First-principles data

Formula & Space group & Case & Theory & Result & expt. \\
\hline
orthorhombic As2 Ca1 O6 & Fddd & spin-paired calculation & r2SCAN+rVV10 & calculated smallest direct gap 3.84 eV & - \\
rhombohedral magnesium hafnium titanium oxide Mg$_{2}$HfTiO$_{6}$ & R3 & - & r2SCANh & calculated smallest direct gap 5.16 eV; ρ 5.77 g/cm³; ΔE vs. competing phases 43 meV per atom & - \\
orthorhombic Be1 F1 H1 O1 & Pmn2$_{1}$ & - & HSE06 hybrid DFT & calculated smallest direct gap 9.56 eV; ρ 2.57 g/cm³; ΔE vs. competing phases 94 meV per atom & - \\
orthorhombic rubidium lithium vanadium sulfide Rb$_{2}$LiVS$_{4}$ & Fddd & - & DFT (PBE) & calculated smallest direct gap 1.60 eV & - \\
orthorhombic rubidium lead trichloride (RbPbCl$_{3}$) & Cmmm & - & HSE06 hybrid DFT & calculated smallest direct gap 4.15 eV & - \\
orthorhombic As1 Be1 In1 Te1 & Pmn2$_{1}$ & - & HSE06 hybrid DFT & calculated smallest direct gap 1.96 eV & - \\
johachidolite (CaAlB$_{3}$O$_{7}$) & - & - & HSE06 hybrid DFT & calculated smallest direct gap 7.26 eV & - \\
trigonal As1 Ga3 P2 & P3m1 & - & HSE06 hybrid DFT & calculated smallest direct gap 2.13 eV & - \\
rhombohedral lanthanum cobaltite (LaCoO$_{3}$) & R$\bar{3}$c & - & r2SCAN+U & calculated smallest direct gap 1.73 eV & band gap 0.3 eV \\
Bi2SnS4 & R-3m & - & HSE06 hybrid DFT & calculated smallest direct gap 1.27 eV & - \\
BaS·2H2O & P4mm & - & HSE06 hybrid DFT & calculated smallest direct gap 4.78 eV & - \\
cotunnite-type PbBr2 & Pnma & - & HSE06 hybrid DFT & calculated smallest direct gap 4.18 eV & band gap 4.1 eV (8 K, two-photon excitation spectroscopy) \\